First-principles data

La3Sb5O12 (space group I-43m); DFT-r2SCAN; mean electron effective mass: 4.60 electron masses
Zr$_{2}$Ta$_{2}$CoIrSi$_{4}$ (space group C222); DFT-r2SCAN (remark: doubtful); elastic Debye temperature: 298.8 K
MgCuGe (space group I4/mmm); DFT-r2SCAN; quadrupole coupling size (Cu): 6.00 MHz; highest NQR line (Cu): 3.01 MHz; field gradient Vzz (Ge): 2.39 ×10²¹ V/m²; field gradient's asymmetry (Ge): 0.00; quadrupole coupling size (Ge): 11.3 MHz; highest NQR line (Ge): 1.88 MHz
Ca$_{2}$AuZn$_{2}$P$_{3}$ (space group P6$_{3}$/mmc); DFT-r2SCAN; field gradient Vzz (Ca): -0.14 ×10²¹ V/m²; field gradient's asymmetry (Ca): 0.00; quadrupole coupling size (Ca): 0.139 MHz; highest NQR line (Ca): 0.030 MHz; field gradient Vzz (Zn): -0.40 ×10²¹ V/m²; field gradient's asymmetry (Zn): 0.00
alpha-magnesium pyrovanadate, point defect $\mathrm{Si_{V}}$, Wyckoff 4e, x = 0.19, y = 0.02, z = 0.81; r²SCAN with HSE06 band edges (remark: further charges may be stable); transition level above valence band (0/-1): 1.86 eV; transition level below conduction band (0/-1): 2.93 eV
V$_{4}$SiTe$_{4}$S$_{4}$ (space group F$\bar{4}$3m); DFT-r2SCAN; distance to the next valence band of its spin: 0.02 eV
Rb$_{2}$AcPuS$_{4}$ (space group P2/m); r²SCAN+rVV10 shifted to the HSE06 gap; refractive index at long wavelengths: 2.05; electronic permittivity: 4.22; refractive index at 589 nm: 2.13; birefringence at long wavelengths: 0.137; birefringence at 589 nm: 0.179; onset of direct absorption at 1 per μm: 3.02 eV
Rb$_{4}$CuCo$_{2}$O$_{7}$ (space group P$\bar{1}$); r²SCAN+U; energy above hull: 66 meV/atom; density: 3.86 g/cm³
rhombohedral ZnPtF$_{6}$(01$\bar{1}$2) with a cubic CaF$_{2}$(110) overlayer; r²SCAN+rVV10 with HSE06 band edges; valence offset (film less substrate): 1.31 eV; conduction offset (film less substrate): 6.53 eV
Ba6Sb2PI3 (space group C2/m); r²SCAN+rVV10; computed least direct gap with spin-orbit coupling: 1.22 eV
MoCu$_{3}$Te$_{4}$ (space group P$\bar{4}$3m), point defect $\mathrm{I_{Te}}$, 1 in every 16 substituted; DFT-r2SCAN; substitution energy: 0.75 eV
CeTeO$_{5}$ (space group C2/c); DFT-r2SCAN; mean Bader basin volume (Ce): 15.5 Å³; mean Bader basin volume (Te): 8.5 Å³; mean Bader basin volume (O): 15.0 Å³
Sr$_{2}$RhZn (space group Amm2); DFT-r2SCAN; interband ε2 (0.5 eV): 21; interband ε2 (0.75 eV): 35; interband ε2 (1 eV): 24; interband ε2 (1.25 eV): 17; interband ε2 (1.5 eV): 17; interband ε2 (2 eV): 13
LaY$_{2}$Ni$_{6}$ (space group P6/mmm); DFT-r2SCAN; mean Bader charge (La): 1.41 e; mean Bader charge (Y): 1.71 e; mean Bader charge (Ni): -0.81 e
amorphous In$_{8}$Te$_{20}$Se$_{72}$ (at.%); r²SCAN+rVV10 (remark: a learned potential made the glass; this method failed its lab check; its conductivities tend to be low); Allen-Feldman thermal conductivity at 300 K: 0.139 W/(m K); thermal diffusivity at 300 K: 0.109 mm²/s
Mn2(SO4)(OH)2 (space group C2/c); r²SCAN+U; energy above hull: 0.0 meV/atom; density: 3.40 g/cm³
WNi3 (space group I4/mmm); DFT-r2SCAN; elastic constant (C11): 360 GPa; elastic constant (C12): 253 GPa; elastic constant (C13): 215 GPa; elastic constant (C33): 380 GPa; elastic constant (C44): 155 GPa; elastic constant (C66): 135 GPa
Cu$_{3}$In$_{3}$SiSe$_{8}$ (space group P$\bar{4}$), (1 0 2) slab, Se-terminated, with Cu and In$_{2}$Se$_{3}$ beneath, from the bulk band edges; DFT-HSE06; surface electron affinity: 4.68 eV
Bi$_{2}$TeI (space group R$\bar{3}$m), electrons; r²SCAN+SOC (remark: The undoped crystal's own electrons and holes change the coefficient by 10 μV/K or more up to 10²⁰ per cm³ at 300 K, up to 10²⁰ at 600 K and up to 10²⁰ at 900 K, and the second set's often at heavier doping and lower temperature too. Those values hang on the overlap, and on giving electrons and holes the same relaxation time. r2SCAN can close a real gap. HSE06 gives these bands no gap); Seebeck coefficient at 600 K (doping 1e+18 per cm³): -5 μV/K; Seebeck coefficient at 600 K (doping 1e+19 per cm³): -7 μV/K; Seebeck coefficient at 600 K (doping 1e+20 per cm³): -27 μV/K; Seebeck coefficient at 600 K (doping 1e+21 per cm³): -27 μV/K
diamond cubic Si (space group Fd-3m), Ga on Si's site next to Se on Si's site; DFT-r2SCAN; lowest energy found relative to the nearest pair (charge +1, 3.85 Å apart): 0.74 eV; lowest energy found relative to the nearest pair (charge +1, 4.52 Å apart): 0.85 eV; lowest energy found relative to the nearest pair (charge +1, 5.45 Å apart): 0.92 eV
Sc$_{3}$Mg$_{3}$In$_{2}$ (space group Pmmm); DFT-r2SCAN; field gradient Vzz (In): 5.60 ×10²¹ V/m²; field gradient's asymmetry (In): 0.17; quadrupole coupling size (In): 104 MHz; highest NQR line (In): 17.4 MHz
GeSbS (space group Pnna), holes; HSE06+SOC; highest power factor over relaxation time (300 K): 14 ×10¹⁰ W/(m K² s); highest power factor over relaxation time (600 K): 25 ×10¹⁰ W/(m K² s); highest power factor over relaxation time (900 K): 30 ×10¹⁰ W/(m K² s)
Co$_{2}$FeGa (space group Fm$\bar{3}$m); DFT-r2SCAN; computed band gap: 0.00 eV [experiment: band gap 0 eV (metallic, no gap)]
Nb$_{2}$MnPd$_{9}$ (space group P4/mmm), neutral point defect $\mathrm{Nb_{Pd}}$ (site 4 of 4), supercell size: 24 atoms, reference: pure elements; SevenNet-l3i5 (machine-learned potential); formation energy: 0.64 eV